DFT results

r²SCAN run on KNaNbO5Pr (space group P4/nmm, tetragonal) finished: electrons per atom (filled shells, K 3p) = 6.0, band centre from the valence band top (filled shells, K 3p) = -12.69 eV, electrons per atom (filled shells, Pr 5d) = 1.2, band centre from the valence band top (filled shells, Pr 5d) = -2.54 eV, electrons per atom (filled shells, Nb 4d) = 2.6, band centre from the valence band top (filled shells, Nb 4d) = -3.33 eV
r2SCAN shifted to the HSE06 gap run on stillwellite-type BGeO5Pr (space group P31, trigonal) finished: refractive index at 589 nm (across c) = 1.81, refractive index at 589 nm (along c) = 1.85
PBEsol run on C3Nb2TaTi (space group R3m, rhombohedral) finished: lowest optical phonon at the zone centre (negative if imaginary) = 85.27 cm⁻¹
HSE06 run on F3HTl (space group C2/c, monoclinic) finished: calculated band gap = 2.67 eV
r2SCAN+rVV10 run on AgBaScSeTe2 (space group Cmcm, orthorhombic) finished: hole mass (along a) = 0.23 m_e, hole mass (along b) = 0.68 m_e, hole mass (along c) = 0.93 m_e
r²SCAN run on Au5PtSc6 (space group Immm, orthorhombic) finished: energy of formation = -0.93 eV per atom
r2SCAN+rVV10 with HSE06 band edges run on LaBO3 (101) on GeAsSe (001) finished: valence offset (film less substrate) = -1.01 eV, conduction offset (film less substrate) = 3.44 eV
r2SCAN+rVV10 run on As4Cs2GeMg3 (space group C222, orthorhombic) finished: energy above hull = 0.0 meV/atom, cohesive energy = 3.03 eV/atom, density = 4.17 g/cm³
r²SCAN run on CrNb3S6 (space group P6322) (remark: metallic, and in good metals electrons carry most of the heat) finished: bulk over shear modulus = 1.25, longitudinal sound speed = 6.15 km/s, transverse sound speed = 3.83 km/s, mean sound speed = 4.22 km/s, Debye temperature = 482 K, minimum lattice thermal conductivity = 1.1 W/(m K) [experimental value: Debye temperature = 419 K (single crystal, calorimetric, low-temperature heat capacity)]
r²SCAN run on B3SnTa4 (space group P63/mmc, hexagonal) (remark: metallic, and in good metals electrons carry most of the heat) finished: bulk over shear modulus = 1.63, longitudinal sound speed = 5.45 km/s, transverse sound speed = 3.16 km/s, mean sound speed = 3.51 km/s, Debye temperature = 433 K, minimum lattice thermal conductivity = 1.1 W/(m K)
r²SCAN run on CrIrNi2 (space group P4/mmm, tetragonal) finished: net moment = 0.38 μB per atom
PBEsol run on VZn2Al (space group C2/m) finished: density of states within about 0.4 eV of the Fermi level = 0.407 states/eV per atom, highest zone-centre vibration of the computed cell = 351.6 cm⁻¹